{"formula": "Bi2In6Pd", "sg": "P-62m, hexagonal", "xc": "r²SCAN+rVV10", "Re(ε) at 633 nm": -22, "imaginary part of the relative permittivity at 633 nm": 32}
{"formula": "Pt3Zr3Sb4", "sg": "I-43d, cubic", "xc": "r2SCAN meta-GGA", "principal component of the electric field gradient at the zirconium site [×10²¹ V/m²]": 3.12, "zirconium electric field gradient (EFG) asymmetry parameter": 0.00, "Zr quadrupolar coupling constant CQ (absolute value) [MHz]": 13.3, "highest zero-field quadrupole resonance frequency of the Zr nuclei [MHz]": 3.99, "principal component of the electric field gradient at the antimony site [×10²¹ V/m²]": -15.1, "antimony electric field gradient (EFG) asymmetry parameter": 0.00}
{"formula": "NbAg2RbSe4", "sg": "Ama2, orthorhombic", "xc": "r²SCAN+rVV10", "⟨V_Bader⟩(Rb) [Å3]": 31.1, "⟨V_Bader⟩(Ag) [Å3]": 22.8, "⟨V_Bader⟩(Nb) [Å3]": 14.9, "⟨V_Bader⟩(Se) [Å3]": 36.1}
{"formula": "amorphous Y2Zn2O5 on a GaN substrate", "xc": "r²SCAN with hybrid band edges", "remark": "a learned potential made the glass", "valence-band edge of GaN above that of Y2Zn2O5 [eV]": 0.873}
{"formula": "RhNi6Mo2", "sg": "C2/m, monoclinic", "xc": "r2SCAN meta-GGA", "stiffness coefficient c44 [GPa]": 138, "stiffness coefficient c55 [GPa]": 91.0, "stiffness coefficient c66 [GPa]": 142, "stiffness coefficient c15 [GPa]": 38.2, "stiffness coefficient c25 [GPa]": 5.8, "stiffness coefficient c35 [GPa]": -42.1}
{"formula": "VYB4", "sg": "P6/mmm, hexagonal", "xc": "DFT (PBEsol)", "E_form [eV atom⁻¹]": -0.7}
{"formula": "SnMnS4", "sg": "P2/m, monoclinic", "case": "AFM, alternating (001) planes", "xc": "r²SCAN+rVV10", "largest local spin magnetic moment μ_spin [μ_B]": 3.241, "ΔE vs. FM start [meV per Mn atom]": -4.19}
{"formula": "TaEuCsS4", "sg": "P21/m, monoclinic", "xc": "r²SCAN+rVV10", "Eu local moment [μ_B]": 6.79, "Ta local moment [μ_B]": 0.04}
{"formula": "Hf3TiBi2P2", "sg": "P3m1", "xc": "r2SCAN meta-GGA", "stiffness coefficient c11 [GPa]": 180, "stiffness coefficient c12 [GPa]": 72.9, "stiffness coefficient c13 [GPa]": 87.6, "stiffness coefficient c33 [GPa]": 197, "stiffness coefficient c44 [GPa]": 102, "stiffness coefficient c14 [GPa]": 4.7}
{"formula": "Ag2HgGeS2Te2", "sg": "Fmm2", "case": "(110) surface, 6.0 Å film", "xc": "HSE06 hybrid DFT", "computed lowest direct band-gap energy E_dir [eV]": 2.135}
{"formula": "NbMgYBaO6", "sg": "P1, triclinic", "xc": "r2SCAN meta-GGA", "remark": "signs depend on the cell's orientation", "piezoelectric coefficient d31 [pC/N]": 2.8, "piezoelectric coefficient d32 [pC/N]": -1.1, "piezoelectric coefficient d33 [pC/N]": -5.1, "piezoelectric coefficient d34 [pC/N]": 4.6, "piezoelectric coefficient d35 [pC/N]": 0.1, "piezoelectric coefficient d36 [pC/N]": -0.9}
{"formula": "Mn(CO3)2", "sg": "P21/c", "xc": "r²SCAN+U", "electron effective mass along a direction 10° from the reciprocal axis c* [m0]": 1.7, "effective electron mass in the b direction [m0]": 4.2, "me* (10° from [100]) [m0]": 11}
{"formula": "TiZrPb2O6", "sg": "R3m, rhombohedral", "case": "Al_Ti", "xc": "HSE06 hybrid DFT", "remark": "further charges may be stable", "trap level Et − Ev (3+/1-) [eV]": 0.40, "trap depth Ec − Et (3+/1-) [eV]": 3.50}
{"formula": "Mn3Na6Cl14", "sg": "P3, trigonal", "xc": "r²SCAN+U+rVV10", "Js [T]": 0.27}
{"formula": "Cu7CaO12", "sg": "Im-3, cubic", "xc": "r2SCAN meta-GGA", "NN Cu–O separation [Å]": 1.84, "NN Ca–O separation [Å]": 2.57}
{"formula": "La4B3C4", "sg": "P2/m", "xc": "r2SCAN meta-GGA", "incompressibility [GPa]": 93}
{"formula": "amorphous HfO2", "case": "Cr on Hf's site, mean over sites", "xc": "HSE06 hybrid DFT", "remark": "this method failed its lab check; a learned potential made the glass; only 1 of 6 sites gave a value", "defect U_eff, charge state +1 [eV]": 1.25}
{"formula": "GaKSe2", "sg": "C2/c, monoclinic", "case": "(001) plane strained biaxially by +0.8%", "xc": "r2SCAN meta-GGA", "low-frequency dielectric constant": 8}
{"formula": "BaSr5O6", "sg": "C2/m, monoclinic", "xc": "DFT-LDA", "computed lowest direct band-gap energy E_dir [eV]": 2.819}
{"formula": "Sr2TeS", "sg": "R-3m, rhombohedral", "case": "CB electrons", "xc": "r²SCAN with spin–orbit coupling", "thermoelectric power (TEP) at 900 K with doping of 1e+18 per cubic centimetre [μV K⁻¹]": -635, "thermoelectric power (TEP) at 900 K with doping of 1e+19 per cubic centimetre [μV K⁻¹]": -437, "thermoelectric power (TEP) at 900 K with doping of 1e+20 per cubic centimetre [μV K⁻¹]": -244, "thermoelectric power (TEP) at 900 K with doping of 1e+21 per cubic centimetre [μV K⁻¹]": -88}
{"formula": "Al2ZnTi3", "sg": "P4/mmm, tetragonal", "xc": "r2SCAN meta-GGA", "average partial charge on titanium by Bader partitioning [e]": 0.86, "average partial charge on zinc by Bader partitioning [e]": -1.00, "average partial charge on aluminum by Bader partitioning [e]": -0.79}
{"formula": "ScCoPtIn", "sg": "F-43m", "xc": "r2SCAN meta-GGA", "ε2^inter(3 eV)": 12, "ε2^inter(5 eV)": 9.1}
{"formula": "Ti2CoNiSi2", "sg": "R3m", "case": "+2% biaxial strain in the (0001) plane", "xc": "r2SCAN meta-GGA", "remark": "doubtful: the average over energy may be far from the value at the Fermi level itself, and can even change the other way", "density of states N(E) averaged over approximately EF ± 0.2 eV [states/eV per atom]": 0.659}
{"formula": "AlGa3TiO8", "sg": "Cm", "case": "at 10 GPa", "xc": "DFT (PBEsol)", "softest optical mode frequency at q = 0 (negative if unstable) [1/cm]": 64.31, "average high-frequency dielectric constant": 4.284, "zero-frequency electronic refractive index (directional average)": 2.070}
{"formula": "amorphous Al3O3N", "case": "C on N's site, mean over sites", "xc": "HSE06 hybrid DFT", "remark": "this method missed its lab check in oxides; a learned potential made the glass", "vertical level position in the gap measured from EV, charge change +2 to +1 [eV]": 2.83, "vertical CTL (+2 → +1) depth from the CBM [eV]": 1.74, "vertical level position in the gap measured from EV, charge change 0 to -1 [eV]": 3.54, "vertical CTL (0 → -1) depth from the CBM [eV]": 1.03, "vertical level position in the gap measured from EV, charge change -1 to 0 [eV]": 0.77, "vertical CTL (-1 → 0) depth from the CBM [eV]": 3.80}
{"formula": "Au3V", "sg": "Pm-3m, cubic", "xc": "HSE06 hybrid DFT", "incompressibility [GPa]": 131}
{"formula": "SnMgP2", "sg": "I-42d, tetragonal", "case": "V_Mg", "xc": "HSE06 hybrid DFT", "remark": "further charges may be stable", "trap level Et − Ev (1+/0) [eV]": 0.86, "trap depth Ec − Et (1+/0) [eV]": 1.23, "trap level Et − Ev (0/2-) [eV]": 1.01, "trap depth Ec − Et (0/2-) [eV]": 1.09}
{"formula": "Co2C", "sg": "Pnnm", "case": "-0.75% biaxial strain in the (001) plane", "xc": "LAK", "volume per atom [Å^3/atom]": 9, "experimental value": "unstrained Co2C (Pnnm): volume = 9.38 Å³/atom (diffraction)"}
{"formula": "ScTaSi2O8", "sg": "I-4m2", "xc": "r²SCAN with spin–orbit coupling", "bandgap (r2SCAN, SOC included) [eV]": 4.14}
{"formula": "Ti3NiPd3As4", "sg": "Pm", "xc": "r2SCAN meta-GGA", "stiffness coefficient c44 [GPa]": 53.0, "stiffness coefficient c55 [GPa]": 42.8, "stiffness coefficient c66 [GPa]": 70.9, "stiffness coefficient c15 [GPa]": -1.5, "stiffness coefficient c25 [GPa]": -0.4, "stiffness coefficient c35 [GPa]": 0.4}
{"formula": "PdSm2BaO5", "sg": "P4/mbm, tetragonal", "xc": "r2SCAN meta-GGA", "m*_DOS (electrons) [m0]": 8.9, "CB effective density of states at 300 K [per cm³]": 6.6e+20, "energy offset of the second conduction band from the first [eV]": 0.00, "mh* [m0]": 3.7, "DOS effective mass m*_DOS (holes) [m0]": 9.1, "effective DOS Nv (T = 300 K) [per cm³]": 6.9e+20}
{"formula": "Ge4Bi3InTe10", "sg": "Pm, monoclinic", "case": "neutral V_Te (site 5 of 10), 36-site supercell", "xc": "r²SCAN+rVV10", "mean outward relaxation of the nearest neighbours around the defect [Å]": -0.243, "max. displacement of host atoms [Å]": 1.176}